Te$_2$O$_5$ (P2$_1$, No. 4), N$_{\mathrm{O}}$, at (0.03, 0.65, 0.1), Wyckoff 2a by r2SCAN with HSE06 band edges => 0–0 transition energy for hole capture starting from charge state -1 1.63 eV, classical barrier height E$_b$ for nonradiative h⁺ capture at q = -1 0.09 eV
BaLa3Mg4 (Pmmm) by r²SCAN => interband contribution to ε$_2$ at 3 eV 9.1, interband contribution to ε$_2$ at 5 eV 5.1
Cu$_2$SiS$_3$ (Cmc2$_1$, No. 36) by r²SCAN => average linear thermal expansion coefficient at 100 K 5.8 10⁻⁶/K, average linear thermal expansion coefficient at 200 K 9.8 10⁻⁶/K, average linear thermal expansion coefficient at 300 K 11.3 10⁻⁶/K, average linear thermal expansion coefficient at 400 K 11.9 10⁻⁶/K, average linear thermal expansion coefficient at 500 K 12.2 10⁻⁶/K, average linear thermal expansion coefficient at 700 K 12.5 10⁻⁶/K
glassy In–Ga–Sn–O (22.4 at.% In, 12.9 at.% Ga, 3.9 at.% Sn and 60.8 at.% O) by r2SCAN+rVV10 (remark: a learned potential made the glass) => harmonic phonon specific heat at 500 K 0.458 J/(g K), harmonic phonon specific heat at 600 K 0.472 J/(g K)
AlSnO$_3$ (P-31m, No. 162) by r²SCAN => σ$_{ideal}$ (tension ∥ c) 11.26 GPa
Y5AgIn4 (P4/mmm) by OFR2 (remark: doubtful: it includes the strain energy of another functional's geometry) => heat of formation -0.52 eV/atom
MgHf$_2$Pt$_4$Zn (R-3m, No. 166), [0001] axis strained by +2.4%, remaining dimensions unchanged by r2SCAN+SOC => density of states within about 0.2 eV of the Fermi energy 0.470 states/eV per atom, strain energy per atom 7.092 meV per atom, uniaxial normal stress (compression negative) 5.279 GPa
PdPt$_9$In$_2$ (P4/mmm, No. 123) by r²SCAN => abs(C$_Q$) for In 14.6 MHz, max. NQR freq. (In) 2.44 MHz
Ti6Co5Zn (Immm) by r²SCAN => Bader volume averaged over Ti sites 10.2 Å3, Bader volume averaged over Co sites 17.3 Å3, Bader volume averaged over Zn sites 16.6 Å3
Mg$_2$HgZn$_3$O$_6$ (P3m1, No. 156) by MACE-MPA-0 (machine-learned potential) => heat of formation -1.73 eV/atom
Sr2V3O9 (Cc) by r2SCAN+U => C46 -8.1 GPa
Sc4Ru2In5 (P2/m) by r²SCAN => R at λ = 450 nm 51 %, R at λ = 550 nm 54 %, R at λ = 633 nm 57 %, R at λ = 650 nm 58 %
In$_2$Au$_2$Sn$_3$ (I4/mmm, No. 139) by revTPSS (remark: doubtful: it includes the strain energy of another functional's geometry) => heat of formation -0.09 eV/atom
CdAl$_2$O$_4$ (R3m, No. 160) by r2SCAN+D3(BJ) => heat of formation -2.68 eV/atom [experiment: CdAl2O4 (Fd-3m): formation enthalpy -1917 kJ/mol, or -2.838 eV/atom (298 K, Kubaschewski's thermochemical tables)]
SrY$_4$Ge$_3$Si$_2$O$_{17}$ (P2$_1$/m, No. 11) by HSE => heat of formation -2.92 eV/atom
Ti2W (P-3m1) by SCAN (remark: doubtful: it includes the strain energy of another functional's geometry) => heat of formation -0.02 eV/atom